Simulation summary

| crystal | space group | system | method | lowest optical phonon at the zone centre (negative if imaginary) [cm⁻¹] | mean linear thermal expansion coefficient at 300 K [10⁻⁶/K] | mean Grüneisen parameter at 300 K | heat capacity at constant pressure at 300 K [J/(mol K)] | entropy at 298.15 K [J/(mol K)] | experimental value |
|---|---|---|---|---|---|---|---|---|---|
| MgIr2In | Fm-3m | - | r²SCAN | 132.1 | 8.852 | 1.986 | 95.44 | 135.04 | - |
| AgAl3 | Pmmm | - | PET-OMAD-S (machine-learned potential) | 103.2 | 19.15 | 2.146 | 96.48 | 129.12 | - |
| MgPd2Sb | Fm-3m | - | r²SCAN | 82.30 | 22.76 | 3.450 | 103.92 | 175.12 | - |
| titanium nitride (TiN) | Pm-3m | - | PET-OMAD-S (machine-learned potential) | 172.9 | 12.15 | 2.558 | 42.14 | 39.46 | TiN (B1, Fm-3m): standard entropy = 30.3 J/(mol K) (298.15 K); TiN (Fm-3m): linear thermal expansion coefficient = 9.4 10⁻⁶/K (mean coefficient), heat capacity = 36.2 J/(mol K) |
| NbRhSn | F-43m | - | r²SCAN | 187.3 | 6.388 | 1.644 | 70.95 | 94.68 | - |
| HZO (HfZrO4) | P2_1/m | - | GGA-PBEsol | 88.43 | 6.730 | 1.268 | 112.86 | 107.22 | - |
| V3W5 | Im-3m | - | PET-OMAD-S (machine-learned potential) | 144.2 | 5.689 | 1.637 | 186.72 | 240.56 | - |
| FeB-type HfSi | Pnma | - | r²SCAN | 110.0 | 7.245 | 1.619 | 44.74 | 53.60 | - |
| monoclinic zirconia (ZrO2) | P2_1/c | - | r²SCAN | 103.0 | 5.696 | 1.147 | 56.61 | 49.62 | linear thermal expansion coefficient = 7.72 10⁻⁶/K (monoclinic, 298 to 1323 K), heat capacity = 56.15 J/(mol K) (α, 298.15 K), standard entropy = 50.36 J/(mol K) (α, 298 K) |
| marcasite iron ditelluride (FeTe2) | - | at 4.5 GPa | PET-OMAD-S (machine-learned potential) | 106.7 | 8.212 | 1.572 | 70.41 | 92.94 | FeTe2 (Pnnm) at ambient pressure: heat capacity = 73.65 J/(mol K) (298.15 K, calorimetry), standard entropy = 100.3 J/(mol K) (298 K) |
| L21 TiPd2In | - | - | r²SCAN | 89.31 | 13.79 | 2.651 | 101.44 | 165.04 | - |
| ZrNiCuAl | F-43m | - | PET-OMAD-S (machine-learned potential) | 114.4 | 12.96 | 1.993 | 95.56 | 134.48 | - |